First-principles data

We ran r²SCAN+rVV10 on Sc₆Mg₂C (Fm-3m) and found that its formation energy from the elements is -0.26 eV/atom. When the CdS(10-10) (P6₃mc)/CsO(013) (Immm) interface, lattice match 2 is calculated with r²SCAN+rVV10, the work per unit area to separate the interface into two free surfaces is 0.285 J/m2, the minimum interfacial distance is 3.51 angstrom and the interface dipole potential is 3.27 eV. We ran PBEsol on calcite-type cadmium carbonate and found that its compression modulus is 103 GPa. Experiment gives it a bulk modulus of 97 GPa (calcite structure, powder, 300 K, high-pressure energy-dispersive XRD). When electrons in In₅AuS₈ (F-43m) is calculated with HSE06+SOC, the maximum power factor divided by relaxation time at 300 K is 1.4 ×10¹⁰ W/(m K² s), the maximum power factor divided by relaxation time at 600 K is 3.8 ×10¹⁰ W/(m K² s) and the maximum power factor divided by relaxation time at 900 K is 6.8 ×10¹⁰ W/(m K² s). We ran r2SCAN on TiSc₂O₅ (Cmc2₁) and found that its highest linear electro-optical (Pockels) coefficient is 3.65 pm/V, its maximum electro-optic figure of merit n³r is 33.2 pm/V and its maximum n³r/ε with ε along the applied field is 1.54 pm/V. When CaAu2F8 (Pnnm) is calculated with r²SCAN+SOC, the valence-band spin-splitting energy is 0.00 meV, the α (VB spin splitting) is 0.00 eV Å, the energy separation of the spin-split conduction bands is 0.00 meV and the coefficient α of the linear-in-k spin splitting in the conduction band is 0.00 eV Å. We ran r2SCAN on HfCu12 (I4/mmm) and found that its ωp is 4.75 eV, its RMS Fermi velocity is 5.41 ×10⁵ m/s, its ρ·λ is 12.7 ×10⁻¹⁶ Ω m², its ħω_p,min is 3.95 eV, its largest principal value of ωp is 5.10 eV and its best-axis ρλ is 11.2 ×10⁻¹⁶ Ω m². When Ga₄Zn₃CuBa₂ (P-4m2) is calculated with r2SCAN, the ωp is 4.57 eV, the RMS Fermi velocity is 5.93 ×10⁵ m/s, the ρ·λ is 15.2 ×10⁻¹⁶ Ω m², the ħω_p,min is 3.68 eV, the largest principal value of ωp is 4.95 eV and the best-axis ρλ is 12.6 ×10⁻¹⁶ Ω m². When the Cd vacancy (VCd) in ordered Hg₀.₅Cd₀.₅S (Pmn2₁) (in the growth regime where the defect forms most readily) is calculated with r²SCAN+rVV10 with HSE06 band edges, the formation energy at the VBM for charge state +4 is 0.72 eV, the formation energy at the VBM for charge state +2 is 0.71 eV, the formation energy at the VBM for charge state +1 is 1.52 eV, the formation energy at the VBM for charge state 0 is 1.77 eV and the formation energy at the VBM for charge state -2 is 3.27 eV. We ran r²SCAN+D3(BJ) on a sheet of Te2Se (P63mc) (4 layers) and found that its cleaving energy is 0.42 J/m2. We ran r2SCAN on a substitutional Pb impurity at the Ga site (PbGa) in GaAgBaGe₂ (I-4m2) (substituted fraction x = 1/5) and found that its substitutional energy is 0.53 eV. When delafossite copper scandium oxide (R-3m) is calculated with r2SCAN, the formation energy from the elements is -2.58 eV/atom. We ran r²SCAN+SOC on LaB₂C₂ (P4/mbm) (remark: The undoped crystal's own electrons and holes change the coefficient by 10 μV/K or more up to 10²¹ per cm³ at 300 K, up to 10²¹ at 600 K and up to 10²¹ at 900 K, and the second set's often at heavier doping and lower temperature too. Those values, of which some even have their sign reversed, hang on the overlap, and on giving electrons and holes the same relaxation time. r2SCAN can close a real gap) and found that its Seebeck coefficient at zero doping and 300 K with 1/τ(E) ∝ DOS(E) is 2 μV/K, its Seebeck coefficient at zero doping and 600 K with 1/τ(E) ∝ DOS(E) is 3 μV/K and its Seebeck coefficient at zero doping and 900 K with 1/τ(E) ∝ DOS(E) is 3 μV/K. When BaRb₂GeTe₄ (P1) is calculated with r²SCAN+rVV10, the magnetic moment per atom is 0.00 Bohr magnetons per atom. When CaNa₂Cl₄ (Cmmm) is calculated with PBEsol, the total (electronic + ionic) dielectric constant is 5.4. We ran r²SCAN+rVV10 shifted to the HSE06 gap on TlBeCl3 (C2/m) and found that its static refractive index n(0) is 1.89, its electronic dielectric constant is 3.58, its 589 nm refractive index is 1.93, its long-wavelength birefringence is 0.026, its birefringence value (Δn) at λ = 589 nm is 0.028 and its Abbe number is 32. We ran r²SCAN+rVV10 on InBa₂TeS₅ (Cmc2₁) and found that its Te–S nearest-neighbor distance is 2.42 angstrom, its In–S nearest-neighbor distance is 2.45 angstrom and its Ba–S nearest-neighbor distance is 3.12 angstrom. When a KHgF₃(100) (Pm-3m)/BaZrN₂(001) (P4/nmm) heterostructure is calculated with r²SCAN+rVV10 with HSE06 band edges, the VBO (film − the substrate) is -1.78 eV and the CBO (film − the substrate) is -1.60 eV. We ran r2SCAN on Cr₂AsSe (P-6m2) and found that its Se 4p electron count per atom (filled states) is 4.7 and its EF-referenced center of mass of the occupied Se 4p partial DOS is -4.42 eV. We ran LDA on a sheet of Ga₄In₂Te₃Se₃ (Cm) (1 layer thick) (remark: doubtful: it includes the strain energy of another functional's geometry) and found that its formation energy from the elements is -0.35 eV/atom. When In27P26N (F-43m) is calculated with r²SCAN+rVV10, the formation energy from the elements is -0.33 eV/atom. We ran r2SCAN on La2Rh3AuGe4 (P-4m2) and found that its small-sphere absorption in water over the 400–700 nm range is 22 μm²/μm³ and its small-sphere absorption in water over the 700–1350 nm range is 6.8 μm²/μm³. When PtSnZr₂ (C2/m) (superlattice with a 2 + 2 repeat) is calculated with HSE12s, the electronic density of states near the Fermi level (within about 0.4 eV) is 0.544 states/eV per atom. When NpB₃F₁₂ (P6₃/m) is calculated with r2SCAN, the formation energy relative to the convex hull is 0.0 meV per atom, the cohesion energy is 5.44 eV/atom, the ρ_calc is 3.97 g/cm3 and the SOC-corrected formation energy is -3.332 eV/atom.